Simulation summary

fluorite-type SiO2 [Fm-3m, No. 225]; MACE-MPA-0 (machine-learned potential); average volume per atom: 8.0 Å³/atom; vs experiment: SiO2 (P3121): volume 12.56 Å³/atom (diffraction)
PbPdO4 [P2/c]; r2SCAN+rVV10; heat of formation: -0.70 eV atom⁻¹